Calculated properties

- tetragonal TiF4 (titanium tetrafluoride) [P-421m]: r2SCAN+U+rVV10 formation enthalpy -3.58 eV/atom [experiment: TiF4 (Pnma): formation enthalpy -1649.3 kJ/mol (298.15 K)]
- rhombohedral Al7Au3Er [R-3c]: r²SCAN formation enthalpy -0.55 eV/atom
- tetragonal Zn2Au4Ba [I4/mmm]: r²SCAN formation enthalpy -0.42 eV/atom
- orthorhombic Ba4AsOTe [Cmcm]: r2SCAN+rVV10 formation enthalpy -1.85 eV/atom
- monoclinic CoNa2GeO4 [Pc]: r2SCAN+U formation enthalpy -1.84 eV/atom
- rhombohedral SnHfF6 [R-3]: r²SCAN formation enthalpy -3.40 eV/atom
- orthorhombic BaO2 (barium peroxide) [Cmce]: SevenNet-l3i5 (machine-learned potential) formation enthalpy -1.80 eV/atom [experiment: BaO2 (I4/mmm): formation enthalpy -634.2 kJ/mol (298 K, Kubaschewski thermochemical tables)]
- trigonal Al3YN4 [P3m1]: r²SCAN formation enthalpy -1.50 eV/atom
- cubic zinc selenide: r²SCAN formation enthalpy -0.85 eV/atom [experiment: formation enthalpy -164.54 kJ/mol (298 K)]
- monoclinic C11H12O3 [C2]: r2SCAN+rVV10 formation enthalpy -0.23 eV/atom
- tetragonal AgBaSeF [P4/nmm]: vdW-DF3-opt1 formation enthalpy -2.16 eV/atom
- cubic Co4RhNb [F-43m]: r2SCAN+rVV10 formation enthalpy -0.17 eV/atom
- CaVO(AsO4) [P21]: r²SCAN formation enthalpy -2.36 eV/atom
- SrLu2H4O2 [I4/mmm]: r²SCAN formation enthalpy -1.79 eV/atom
- triclinic C8H20Br2CoO6 [P-1]: r2SCAN+rVV10 formation enthalpy -0.49 eV/atom
- cubic In3Ce [Pm-3m]: rVV10 formation enthalpy -0.41 eV/atom [experiment: formation enthalpy -47.88 kcal/mol (AuCu3 type, 298 K, DTA)]